DFT results

Task: estimate the r2SCAN result for AgKO2 (Cmcm).
Answer: calculated band gap 1.31 eV

Q: What does r²SCAN+rVV10 shifted to the HSE06 gap give for Pu2Rb2Te6Zr (C2/m)?
A: The principal refractive index at 589 nm (axis nearly normal to the ab plane) is 2.59, the refractive index at 589 nm for light polarized at 8° to a is 3.61 and the n(589 nm, E nearly ⊥ ac) is 3.74.

Q: What does r2SCAN give for BaCa8Sr6 (R-3)?
A: The D_calc is 2.17 g cm⁻³.

Task: estimate the optB86b-vdW result for AgAuI2 (P6_3/mmc).
Answer: formation energy -0.23 eV atom⁻¹

Task: estimate the r²SCAN+SOC result for CrNiRh6 (P4/mmm).
Answer: MAE density -0.34 MJ/m³ and MAE -0.11 meV per magnetic atom

Task: estimate the HSE06 result for Cd7Cu16MgS32Si8 (Cm).
Answer: calculated band gap 2.41 eV

Task: estimate the HSE06 result for Sr on Zr's site in Sr6ZrO8 (Fm-3m).
Answer: acceptor ionization energy (0/1-) 0.84 eV, transition level ε(0/1-) measured down from the CBM 4.46 eV, transition level ε(1-/2-) measured from the VBM 1.37 eV and transition level ε(1-/2-) measured down from the CBM 3.93 eV

Q: What does r2SCAN give for InPO4·H2O (P-1)?
A: The cell volume per atom is 10.3 Å3/atom.
As measured, InPO4·H2O (P-1) has a volume of 10.28 Å³/atom (diffraction).

Q: What does r²SCAN+rVV10 give for Al2SeS2 (I41md) (at 300 K)?
A: The κ_L along a is 4.9 W m-1 K-1, the κ_L along b is 4.9 W m-1 K-1 and the κ_L,c is 5.1 W m-1 K-1.

Task: estimate the r2SCAN result for the (001) surface of Fe5CoB2 (Amm2).
Answer: surface formation energy 2.64 J m⁻²

Task: estimate the r²SCAN+U result for CoV2O6·2H2O (Pnma).
Answer: conduction-band effective mass along a 3.6 m_e, b-axis electron effective mass 19 m_e and m_e* along c 43 m_e

Task: estimate the r²SCAN+SOC result for n-type conduction in O8P2SnSr (C2/c).
Answer: Seebeck coefficient at 900 K and a carrier concentration of 1e+18 cm⁻³ -590 uV/K, Seebeck coefficient at 900 K and a carrier concentration of 1e+19 cm⁻³ -393 uV/K, Seebeck coefficient at 900 K and a carrier concentration of 1e+20 cm⁻³ -205 uV/K and Seebeck coefficient at 900 K and a carrier concentration of 1e+21 cm⁻³ -72 uV/K

Q: What does r2SCAN give for Al2BaO8Ti2 (P-3) (at 600 kelvin)?
A: The phonon frequency below which 50% of the heat is carried is 72 1/cm and the phonon frequency below which 90% of the heat is carried is 362 1/cm.

Task: estimate the HSE06 result for AlIn3N4 (P-43m).
Answer: formation energy -0.27 eV atom⁻¹

Task: estimate the r²SCAN+rVV10 result for CuSiF6·4H2O (P2_1/c).
Answer: K/G 2.28, longitudinal acoustic velocity 3.90 km/s, S-wave velocity V_S 2.05 km/s, average elastic wave velocity v_m 2.29 km/s, θ_D 334 K and amorphous limit of the lattice thermal conductivity 1.1 W m-1 K-1

Task: estimate the r2SCAN result for Pd8Cu2Sn (C2/m).
Answer: ε_2 at 3 eV excluding the intraband (Drude) term 11 and ε_2 at 5 eV excluding the intraband (Drude) term 5.5

Task: estimate the r2SCAN result for RuSi (ruthenium monosilicide) (C2/m).
Answer: Ru-projected mean phonon frequency 188 1/cm and Si-projected mean phonon frequency 301 1/cm

Q: What does r2SCAN give for Ag2InSrZn (Imm2)?
A: The bare conduction-electron plasma energy E_p is 5.66 eV, the smallest principal value of unscreened ħω_p is 4.78 eV, the energy of the lowest plasmon mode is 9.78 eV, the quasi-static Q_LSPR (−ε_1/ε_2) at 633 nm is 1.2, the solar absorptance α_s (opaque) is 26 % and the VLT (10 nm film) is 35 %.

Task: estimate the r²SCAN+rVV10 result for a CaF2(110)/BaMoO4(001) junction.
Answer: interfacial work of separation 0.582 J m⁻², shortest interatomic distance across the interface 2.46 angstrom and interface dipole (ID) -0.787 eV

Task: estimate the r2SCAN result for Mo2NiP3 (C2/m).
Answer: ε_2 at 0.5 eV excluding the intraband (Drude) term 63, ε_2 at 0.75 eV excluding the intraband (Drude) term 40, ε_2 at 1 eV excluding the intraband (Drude) term 34, ε_2 at 1.25 eV excluding the intraband (Drude) term 26, ε_2 at 1.5 eV excluding the intraband (Drude) term 23 and ε_2 at 2 eV excluding the intraband (Drude) term 22

Task: estimate the r²SCAN+U result for AtEuNiO6 (P312).
Answer: E_hull 46 meV atom⁻¹, D_calc 7.09 g cm⁻³ and spin-orbit-corrected formation energy per atom -1.275 eV atom⁻¹

Q: What does HSE06 give for CaCoF4 (I4_1/a)?
A: The optical dielectric constant is 2.26, the real part of the refractive index is 1.50, the Δn is 0.002, the optical reflectivity at photon energies below E_g is 0.040 and the optical polarizability is 5.31 Å³ per formula unit.

Q: What does HSE06+SOC give for n-type conduction in TeO2 (tellurium dioxide) (Pmc2_1)?
A: The (S²σ/τ)_max at T = 300 K is 14 ×10¹⁰ W/(m K² s), the (S²σ/τ)_max at T = 600 K is 34 ×10¹⁰ W/(m K² s) and the (S²σ/τ)_max at T = 900 K is 53 ×10¹⁰ W/(m K² s).

Q: What does LDA give for the (110) surface of Zr3Ni (Cmcm) (12.3 Å film)?
A: The calculated band gap is 0.00 eV.

Q: What does r2SCAN give for HfSc2Tl (P4/mmm)?
A: The cell volume per atom is 23.1 Å3/atom.

Task: estimate the r2SCAN result for PtCu5 (Cm).
Answer: calculated band gap 0.00 eV

Task: estimate the r2SCAN result for Al2Mg8Zn (Immm).
Answer: modulus of the aluminum nuclear quadrupole coupling e²Qq/h 1.68 MHz and highest nuclear quadrupole resonance frequency of aluminum 0.462 MHz

Task: estimate the r²SCAN+rVV10 shifted to the HSE06 gap result for KPdSe3U (Cmcm).
Answer: calculated absorption onset energy minus bandgap 0.29 eV, optical absorption edge at 10 μm⁻¹ (direct transitions only) 1.09 eV and ideal solar cell efficiency for a 0.5 μm thick absorber with direct absorption only 17.8 %

Q: What does vdW-DF2 give for a neutral vacant platinum site in PtSi4Ti3 (Pm) (32-site supercell)?
A: The D(E) averaged from about 0.4 eV below to about 0.4 eV above E_F is 0.607 states/eV per atom.

Task: estimate the r²SCAN+U result for F6InU (Fm-3m).
Answer: size of the spin moment per uranium atom with spin-orbit interaction included 0.83 μ_B

Q: What does r²SCAN+rVV10 give for BiIn3Te6 (P2_1/m)?
A: The elastic stiffness constant C11 is 46.2 GPa, the elastic stiffness constant C12 is 14.9 GPa, the elastic stiffness constant C13 is 12.5 GPa, the elastic stiffness constant C22 is 80.3 GPa, the elastic stiffness constant C23 is 17.7 GPa and the elastic stiffness constant C33 is 29.8 GPa.

Q: What does r2SCAN give for CLa2MgRu (P4/mmm)?
A: The main component V_zz of the EFG tensor at La is -28.4 ×10²¹ V/m², the quadrupole asymmetry parameter for lanthanum is 0.50, the modulus of the lanthanum nuclear quadrupole coupling e²Qq/h is 141 MHz, the highest nuclear quadrupole resonance frequency of lanthanum is 29.5 MHz, the main component V_zz of the EFG tensor at Mg is -0.86 ×10²¹ V/m² and the quadrupole asymmetry parameter for magnesium is 0.00.